DFT results

With r2SCAN + SOC, we obtain for electrons in TaSiAs in P4/nmm (remark: The undoped crystal's own electrons and holes change the coefficient by 10 μV/K or more up to 10²¹ per cm³ at 300 K, up to 10²¹ at 600 K and up to 10²¹ at 900 K, and the second set's often at heavier doping and lower temperature too. Those values, of which some even have their sign reversed, hang on the overlap, and on giving electrons and holes the same relaxation time. r2SCAN can close a real gap. HSE06 gives these bands no gap) a thermopower S with 1e+18 carriers/cm³ at 600 K of 0 uV/K, a thermopower S with 1e+19 carriers/cm³ at 600 K of -1 uV/K, a thermopower S with 1e+20 carriers/cm³ at 600 K of -2 uV/K and a thermopower S with 1e+21 carriers/cm³ at 600 K of -18 uV/K.
With r2SCAN, we obtain for In<sub>3</sub>Sc<sub>10</sub>Te<sub>3</sub> in P-62m a magnetic moment of 0.0 μB per atom.
With r2SCAN, we obtain for Zr<sub>2</sub>AgTeO<sub>8</sub> in C2/m an E<sub>form</sub> of -2.2 eV atom⁻¹.
Calculations on Sn3Ge in P-4m2 with r2SCAN yield a rigidity modulus of 29.2 GPa, a modulus of elasticity of 72.8 GPa, a Poisson's ratio of 0.25, a mass density of 5.55 g/cm^3, a bulk modulus B of 47.7 GPa and a universal anisotropy index A^U of 0.37.
With HSE06, we obtain for ScLi<sub>2</sub>IO<sub>6</sub> in R3 a calculated VBM–CBM gap of 4.7 eV.
Calculations on monoclinic As<sub>2</sub>Te<sub>3</sub> (+2% equibiaxial strain in (001)) with r2SCAN+D3(BJ) yield an atomic volume of 30 A^3/atom. In the lab, unstrained As2Te3 (C2/m) shows a volume of 28.35 Å³/atom (300 K, diffraction).
Calculations on Y<sub>13</sub>La<sub>3</sub>O<sub>24</sub>(001) surface in C2 (La<sub>3</sub>YO<sub>6</sub>-terminated, with YO<sub>2</sub> beneath, from the bulk band edges) with HSE06 yield a valence band maximum below the vacuum level of 4.9 eV.
Calculations on ZnNb<sub>2</sub>C in P6<sub>3</sub>/mmc ((10-10) biaxial strain, ε<sub>∥</sub> = +2%, ε<sub>⊥</sub> = 0) with r2SCAN yield a frequency of the lowest Γ-point optical mode (negative values denote imaginary frequencies) of 63.69 cm⁻¹.
Calculations on NbICl<sub>3</sub> in Immm with r2SCAN+rVV10 yield a calculated VBM–CBM gap of 1.2 eV.
Calculations on non-crystalline As<sub>45</sub>Se<sub>21</sub>S<sub>34</sub> with r2SCAN+rVV10 (remark: a learned potential made the glass; its conductivities tend to be high) yield a k<sub>min</sub>(300 K) in the Cahill-Pohl model of 0.29 W m⁻¹ K⁻¹, a Cahill-Pohl lower limit to the thermal conductivity at high T of 0.29 W m⁻¹ K⁻¹, a P-wave velocity V<sub>P</sub> of 2.36 km s⁻¹ and a S-wave velocity of 1.25 km s⁻¹.
With G0W0+BSE, we obtain for BaTiF6 in R-3m (+1.2% uniaxial strain along [11-20]) a binding energy E<sub>b</sub> of the lowest-energy direct exciton of 3.042 eV, a lowest bright exciton energy of 6.259 eV and a refractive index n at 589 nm with electron-hole interaction of 1.607.
Calculations on VTiO<sub>4</sub> in Cmmm with r2SCAN yield a largest local moment of 0.81 μB and an energy change from FM to the most stable non-FM ordering of -1 meV per magnetic atom.
Calculations on cubic SnBaO<sub>3</sub> with r2SCAN yield an ion-clamped dielectric constant of 4.35, a frequency of the lowest Γ-point optical mode of 132 cm⁻¹ and a highest phonon frequency at Γ with the non-analytical term correction of 710 cm⁻¹. Experimentally, it has an electronic permittivity of 3.3 (cubic perovskite, single crystal).
Calculations on AgPdSr<sub>4</sub> in C2/c with r2SCAN (remark: elastically unstable) yield a C44 of 5.9 GPa, a C55 of 10.5 GPa, a C66 of 1.7 GPa, a C15 of 2.3 GPa, a C25 of 1.8 GPa and a C35 of 0.7 GPa.
With r2SCAN+rVV10, we obtain for non-crystalline (In<sub>2</sub>O<sub>3</sub>)<sub>0.667</sub>(WO<sub>3</sub>)<sub>0.333</sub> (remark: a learned potential made the glass; this method failed its lab check; its conductivities tend to be low) a κ<sub>AF</sub> at 100 K of 0.387 W m⁻¹ K⁻¹, a κ<sub>AF</sub> at 150 K of 0.495 W m⁻¹ K⁻¹, a κ<sub>AF</sub> at 200 K of 0.569 W m⁻¹ K⁻¹, a κ<sub>AF</sub> at 250 K of 0.619 W m⁻¹ K⁻¹, a κ<sub>AF</sub> at 400 K of 0.698 W m⁻¹ K⁻¹ and a κ<sub>AF</sub> at 500 K of 0.722 W m⁻¹ K⁻¹.
With r2SCAN50, we obtain for MgTe in F-43m (+2.25% shear deformation between [001] and [110]) a calculated VBM–CBM gap of 5.4 eV. Measurements on unstrained MgTe (F-43m) find a band gap of 3.6 eV.